First-principles data

* Fe2O18Se6Sr3 [R-3c]: r2SCAN+U 3d-projected electron count per Fe site in the occupied bands 5.6, barycentre of the filled part of the Fe 3d band referenced to the valence band edge E_v -5.81 eV, 4p-projected electron count per Se site in the occupied bands 2.1, barycentre of the filled part of the Se 4p band referenced to the valence band edge E_v -4.69 eV, 2p-projected electron count per O site in the occupied bands 5.0, barycentre of the filled part of the O 2p band referenced to the valence band edge E_v -2.55 eV
* Cl4CuHg [P2_1/c]: HSE06 hybrid DFT calculated band gap E_g 2.36 eV
* Al2Pt4Y3 [C2/m]: r2SCAN meta-GGA spectral width of the hyperbolic regime 0.00 eV, average imaginary part of the interband relative permittivity (800–2500 nm) 38
* Ba3MoO6 [R-3], free carriers (electrons): HSE06 + SOC absolute Seebeck coefficient S(T = 900 K) at doping level N = 1e+18 cm⁻³ -754 μV/K, absolute Seebeck coefficient S(T = 900 K) at doping level N = 1e+19 cm⁻³ -555 μV/K, absolute Seebeck coefficient S(T = 900 K) at doping level N = 1e+20 cm⁻³ -357 μV/K, absolute Seebeck coefficient S(T = 900 K) at doping level N = 1e+21 cm⁻³ -166 μV/K
* KS2V [C2/c]: r2SCAN+rVV10 shifted to the HSE06 gap refractive index in the long-wavelength limit 2.37, optical dielectric constant 5.60, refractive index at a wavelength of 589 nm 3.08, birefringence Δn at long wavelengths 0.822, double refraction for 589 nm light 1.731, direct absorption onset at α = 1 μm⁻¹ 1.96 eV
* InLaY2 [Immm]: r2SCAN meta-GGA optical absorption per unit volume of a small spherical particle in water between 400 and 700 nm 19 μm²/μm³, optical absorption per unit volume of a small spherical particle in water between 700 and 1350 nm 5.6 μm²/μm³
* beta-B4CoO7: r2SCAN+U and HSE06 optical dielectric constant 3.17, ionic permittivity 5.88, refractive index (RI) 1.78, Δn 0.044, reflectivity below the band gap 0.079, electronic dipole polarizability 9.10 Å³ per formula unit
* As2Ge2Te5 [P-3m1], cadmium on the germanium site (Cd_Ge), with 12.5% cadmium: HSE06 hybrid DFT calculated max. energy gap near E_F 0.694 eV, calculated electronic gap between occupied and empty levels 0.694 eV
* CaGa2O4 [P21/c]: r2SCAN meta-GGA electron effective mass 0.39 m0
* AgInLa2Te5 [Cmc2_1]: r2SCAN+rVV10 ΔH_f -1.15 eV/atom
* wurtzite BeO, oxygen vacancy (V_O) diffusion, 2+ charge state: CCSD(T) embedded in RPA+ (remark: not checked against measurements) barrier height for a single migration step of 2.68 Å (shortest jump length) 2.28 eV
* Sr4In3AuN4 [I4mm]: r2SCAN meta-GGA density of states within about 0.4 eV of the Fermi energy 0.336 states/eV per atom, energy relative to the composition-weighted average of SrInN and SrAuN in their P4/nmm forms -23.32 meV atom⁻¹
* C15H17CuN5O [P21]: r2SCAN+rVV10 C–H nearest-neighbor distance 1.08 Å, nearest-neighbour spacing d(N–N) 1.16 Å, C–N nearest-neighbor distance 1.29 Å, C–O nearest-neighbor distance 1.29 Å, nearest-neighbour spacing d(C–C) 1.36 Å, Cu–O nearest-neighbor distance 1.92 Å
* amorphous Ta62Hf17Ge11Si10 oxide: r2SCAN+rVV10 (remark: a learned potential made the glass) constant-volume specific heat (harmonic approximation, 100 K) 0.135 J/(g K), constant-volume specific heat (harmonic approximation, 150 K) 0.198 J/(g K), constant-volume specific heat (harmonic approximation, 200 K) 0.247 J/(g K), constant-volume specific heat (harmonic approximation, 250 K) 0.284 J/(g K), constant-volume specific heat (harmonic approximation, 300 K) 0.314 J/(g K), constant-volume specific heat (harmonic approximation, 400 K) 0.353 J/(g K)
* K2Ce(PO4)2 [P21/c]: HSE06 hybrid DFT calculated smallest direct gap 3.12 eV, calculated SOC-corrected band gap 2.97 eV, calculated smallest direct gap including spin–orbit coupling (SOC) 2.97 eV; vs measured: band gap 2.46 eV (optical absorption)
* Si2PS4 [I-4]: HSE06 hybrid DFT calculated smallest direct gap 3.70 eV, calculated density 1.34 g/cm³
* CHfNTi [P4/mmm], (110)-oriented surface, 6.6 Å thin film: optB88-vdW (remark: doubtful: it includes the strain energy of another functional's geometry) specific surface energy 1.84 J m⁻²
* ZnAl2 [P-3m1]: r2SCAN meta-GGA unscreened plasma energy of the conduction electrons 11.25 eV, smallest principal Drude plasma energy ħω_p 11.02 eV, position of the lowest plasmon resonance 15.14 eV, LSPR quality factor −ε′/ε″ (λ = 633 nm) 1.6, opaque-surface solar absorptance α_sol 12 %, T_vis of a 10 nm film 8 %
* Br9Cs3NaPu2 [P-3m1]: r2SCAN+U E_F-referenced center of mass of the occupied Br 4p partial DOS -4.44 eV
* As4Mg3NaNb [P-43m], temperature: 300: Boltzmann equation in r2SCAN Tr(κ_L)/3 at room temperature from DFT (r2SCAN) and the Boltzmann transport equation 5.12 W/(m·K), smallest principal value of the lattice thermal conductivity tensor at room temperature from the Boltzmann transport equation with r²SCAN 5.12 W/(m·K), ratio of largest to smallest principal lattice thermal conductivity at room temperature from the phonon Boltzmann equation at the r²SCAN level 1.00, r2SCAN BTE mode-averaged phonon linewidth normalized by frequency at room temperature 2.07 %, fractional contribution of intermode tunnelling to κ_ph at room temperature from the phonon Boltzmann equation in r2SCAN 2.49 %
* Ca2MnIrO6 [P21/c]: r2SCAN+U elastic stiffness constant C46 -5.3 GPa
* CuIrNi2 [Cmmm], 193Ir Mössbauer spectrum: r2SCAN meta-GGA isomer shift at Ir nuclei with respect to a metallic Ir absorber 1.05 mm/s
* Ag2GaGeS4 [I-4]: r2SCAN meta-GGA local magnetic moment on Ge 0.14 Bohr magnetons, local magnetic moment on S 0.11 Bohr magnetons
* Co2Cu6Ni3Pt5 [P1], P1 ordering, 59% unlike pairs: DFT (PBEsol) ΔH_f -0.02 eV/atom